Calculated properties

At the PET-MAD-S 1.6 (machine-learned potential) level, BeCa₂H₂MgSb₂ (P3m1) (SL with (m, n) = (3, 3)) shows a volume per atom of 19.8 A^3/atom.
At the PET-OMAD-S (machine-learned potential) level, BiCu₃Te₄ (C2/m) shows a volume per atom of 23.7 A^3/atom.
At the r2SCAN+U level, MgMn₂O₇Sr₃ (Pmm2) shows a volume per atom of 13.1 A^3/atom.
According to r2SCAN+rVV10, Hf₃NaS₆ (C2/m) has a volume per atom of 22.7 A^3/atom.
According to DFT-r2SCAN, K2Sb(CO3)(PO4) (P21/m) has a volume per atom of 17.3 A^3/atom.
According to HSE12, Ge2C3 (C2/m) has a volume per atom of 10.7 A^3/atom.
At the DFT-r2SCAN level, N₄ScUZr₂ (P2/m) shows a volume per atom of 12.5 A^3/atom.
At the DFT-r2SCAN level, Cu₂HfO₄ (P-1) shows a volume per atom of 10.9 A^3/atom.
At the r2SCAN+rVV10 level, Br₆InKTh (P-31c) shows a volume per atom of 39.1 A^3/atom.
According to SCAN, GaBAs2 (P3m1) (+1.2% biaxial strain in the (0001) plane) has a volume per atom of 18.3 A^3/atom.
At the DFT-r2SCAN level, Ba₂₀IrO₄₈Ru₁₁ (Pm) shows a volume per atom of 15.9 A^3/atom.
According to r2SCAN+rVV10, C₁₄H₂₀N₂S₂ (P2₁/c) has a volume per atom of 9.0 A^3/atom.
According to DFT-r2SCAN, CaHfN₂ (R-3m) (spin polarization neglected) has a volume per atom of 13.0 A^3/atom.
According to PET-OMat-S (machine-learned potential), MnCo3 (P63/mmc) has a volume per atom of 10.3 A^3/atom.
According to DFT-r2SCAN, Al₂AuLaPd (P4/nmm) has a volume per atom of 20.4 A^3/atom.
At the DFT-r2SCAN level, B₄MnNd (Pbam) shows a volume per atom of 10.5 A^3/atom.
At the r2SCAN+rVV10 level, CO₂Ti₄ (R-3m) shows a volume per atom of 10.9 A^3/atom.
At the r2SCAN+rVV10 level, Y3SbO7 (P21/c) shows a volume per atom of 13.2 A^3/atom.
At the DFT-PBEsol level, C₃NNb₄ (P4/mmm) shows a volume per atom of 10.9 A^3/atom.
At the DFT-PBEsol level, AgAl₄Au₂Pt (P2₁) (remark: doubtful: it relaxed to a cell whose proportions differ from the given one's by over 8%) shows a volume per atom of 16.6 A^3/atom.
According to DFT-r2SCAN, Al₅La₃Ni (P-62m) has a volume per atom of 22.9 A^3/atom.
According to DFT-r2SCAN, cadmoselite (CdSe) (uniaxial [1-100] strain of +2.4%) has a volume per atom of 29.0 A^3/atom. In the lab, unstrained CdSe (P63mc) shows a volume of 28.05 Å³/atom (diffraction).
At the MACE-MPA-0 (machine-learned potential) level, Al₂Cu₄NbTi (P4/mmm) (SL with (m, n) = (2, 2)) shows a volume per atom of 13.8 A^3/atom.
At the PET-OMat-S (machine-learned potential) level, As₂CaCs₂Mg (P-4m2) shows a volume per atom of 34.8 A^3/atom.